First-principles data

We ran anisotropic Eliashberg theory in r²SCAN on DyAu2Al2 (P4/nmm) and found that its superconducting temperature by anisotropic Eliashberg theory in r2SCAN is 0.6 K. When spinel tin nitride (#227) (+1.8% shear, axes [110] and [001]) is calculated with PET-OMat-S (machine-learned potential), the energy relative to the unstrained cell is 1.713 meV/atom and the shear stress is 2.227 GPa. We ran DFT (r2SCAN) on rhombohedral sodium cyanate (NaOCN) (#160) and found that its net magnetic moment is 0.0 μB per atom. When triclinic MnNbF₆ (#2) is calculated with DFT (r2SCAN), the largest atomic moment is 4.21 μB, the magnetisation is 0.00 T and the lead of parallel spins over the best other order is -14 meV per magnetic atom. When cubic Yb₂RhH₆ (#225) is calculated with DFT (r2SCAN), the formation energy is -0.6 eV per atom. We ran DFT (r2SCAN) on CrB-type vanadium monoboride and found that its lowest plasma frequency of any direction is 3.51 eV, its highest plasma frequency of any direction is 4.44 eV, its root-mean-square Fermi velocity is 4.52 10⁵ m/s, its resistivity times mean free path is 13.5 10⁻¹⁶ Ω m², its resistivity times mean free path, along the best axis is 11.9 10⁻¹⁶ Ω m² and its resistivity times mean free path, along the worst axis is 17.9 10⁻¹⁶ Ω m². We ran DFT-PBEsol on orthorhombic NpReB₄ (#55) and found that its density is 12.91 g/cm³ and its states at Fermi level is 0.99 per eV per atom. When monoclinic NaI₂O₄F₃ (#12) is calculated with hybrid DFT (HSE06), the formation energy is -1.0 eV per atom. When TiRuIrO6 (P42nm) is calculated with DFT (r2SCAN), the density is 7.62 g/cm³, the energy above competing phases is 59 meV/atom, the cohesive energy is 5.68 eV/atom and the states at Fermi level is 0.07 per eV per atom. We ran DFT-PBE on rutile GeO2 (P42/mnm) and found that its volume is 10 Å³ per atom. As measured, it has a volume of 9.23 Å³/atom (diffraction). We ran revPBE on orthorhombic ordered Ta₀.₅Nb₀.₅N (#44) and found that its hole mass (harmonic mean over directions) is 0.165 m_e. We ran VASP (PBEsol with hybrid band edges) on CuI-based alloy (CuBr fraction: 30%, dopant: Li, doping level: 10^15/cm³, growth temp.: 250 °C, anion share: 0.85) and found that its log10 of the holes per cm³ is 18.52 and its log10 of the compensating charge per cm³ is 17.64. We ran r²SCAN+U+rVV10 on tetragonal Cs₂MnBr₅ (#107) and found that its largest atomic moment is 3.98 μB, its magnetisation is 0.16 T and its lead of parallel spins over the best other order is 13 meV per magnetic atom. When monoclinic K₅Ni₂O₆ (#5) is calculated with DFT (r2SCAN), the density is 2.75 g/cm³, the energy above competing phases is 79 meV/atom and the cohesive energy is 3.61 eV/atom. We ran r²SCAN+U on tetragonal Ba₂FeWO₆ (#99) and found that its volume is 14 Å³ per atom. In the lab, Ba2FeWO6 (I4/mmm) shows a volume of 13.38 Å³/atom (diffraction). We ran DFT (r2SCAN) on orthorhombic URuB₄ (#65) and found that its density is 10.37 g/cm³, its energy above competing phases is -49 meV/atom, its cohesive energy is 6.67 eV/atom and its states at Fermi level is 0.51 per eV per atom. When orthorhombic RuBe₃ (#59) is calculated with DFT (r2SCAN), the density is 5.80 g/cm³, the energy above competing phases is -33 meV/atom, the cohesive energy is 4.82 eV/atom and the states at Fermi level is 0.06 per eV per atom. When rock-salt NaCl (Fm-3m) (-1.5% biaxial strain in the (001) plane) is calculated with DFT-PBEsol, the calculated band gap is 5.1 eV. Experimentally, unstrained NaCl (Fm-3m) has a band gap of 9.0 eV (approximate value). When MgSc6S8 (Fm-3m) is calculated with DFT-PBEsol, the volume is 18 Å³ per atom. When rhombohedral Mn₃Fe₂VO₈ (#160) is calculated with r²SCAN+U, the largest atomic moment is 4.06 μB, the magnetisation is 1.04 T and the lead of parallel spins over the best other order is -112 meV per magnetic atom. We ran DFT (r2SCAN) on triclinic Ag₂IrO₂(AsO₄) (#2) and found that its largest atomic moment is 0.59 μB, its magnetisation is 0.00 T and its lead of parallel spins over the best other order is -6.3 meV per magnetic atom. When IrPtNiAl3 (P4mm) is calculated with DFT (r2SCAN), the density of states within about 0.2 eV of the Fermi level is 0.294 states/eV per atom. When LiMgPd2 (Fm-3m) is calculated with DFT (r2SCAN), the phonon-limited resistivity at 300 K along the best direction in r2SCAN is 2.99 μΩ cm, the ratio of the highest to the lowest resistivity by direction in r2SCAN is 1, the phonon-limited resistivity at 77 K by Ziman's formula in r2SCAN is 0.51 μΩ cm, the rise of the phonon-limited resistivity with temperature at 300 K in r2SCAN is 0.371 % per K, the Drude lifetime of the electrons at 300 K in r2SCAN is 37.0 fs and the plasma energy in r2SCAN is 6.64 eV. When rhombohedral ordered In₀.₅Ga₀.₅Se (#160) is calculated with hybrid DFT (HSE06), the calculated band gap is 1.3 eV.